1. zincblende boron arsenide, +1.2% uniaxial deformation along [111]: PET-MAD-S 1.6 (machine-learned potential) lowest optical phonon at the zone centre (negative if imaginary) 661.2 cm⁻¹, mean lattice thermal conductivity at 300 K 1194 W/(m K), lattice thermal conductivity across the c axis at 300 K 1195 W/(m K), lattice thermal conductivity along the c axis at 300 K 1192 W/(m K), mean lattice thermal conductivity at 300 K with a single isotope of each element 1365 W/(m K) [expt.: unstrained BAs (F-43m): thermal conductivity 1160 W/(m K) (295 K, time-domain thermoreflectance); unstrained BAs (cubic, F-43m): thermal conductivity 1300 W/(m K); unstrained BAs (zincblende, F-43m): thermal conductivity 1300 W/(m K) (single crystal, 298 K, nearly defect-free)]
2. cubic Al₂CuCo (#225): PBE formation energy -0.36 eV per atom
3. hexagonal AuThSi (#187): r2SCAN resistivity at 300 K 110.8 μΩ cm
4. Ag3Ir(CN)6 (Cm), no spin: r2SCAN calculated band gap 3.99 eV
5. monoclinic Sn₄Ge₉Si₃ (#8), biaxially strained by -2% in the (100) plane: MACE-MPA-0 (machine-learned potential) energy relative to the unstrained cell 7.966 meV/atom, mean in-plane stress, positive in tension -2.585 GPa
6. cubic Hg₃Ca (#221): r2SCAN share of sunlight that a flat surface absorbs 23 %, plasmonic quality −ε1/ε2 at 532 nm 1.07, reflectance at 532 nm 72 %, transmittance of daylight through a film 10 nm thick 27 %, contrast of the reflectance between polarisations at 532 nm 0 points
7. L21 InAg₂La, compare: mixture: PBEsol against the same mixture energy in PBEsol above the mixture of its competing phases 6 meV per atom
8. Sm3ReC (Pmmm): r2SCAN (remark: 4f levels left out) calculated band gap 0.00 eV
9. cubic CoCaO₃ (#221): r2SCAN formation energy -1.91 eV per atom
10. LuGe (Cmcm): PBE density 9.63 g/cm³, energy above competing phases -22 meV/atom, cohesive energy 4.74 eV/atom, states at Fermi level 0.43 per eV per atom
11. trigonal Ge₂As₂Se₃S₂ (#164): vdW-DF-cx density 5.16 g/cm³
12. rocksaline MoMgN₂, biaxially strained by -2% in the (0001) plane: HSE06@PBE calculated smallest direct gap 2.485 eV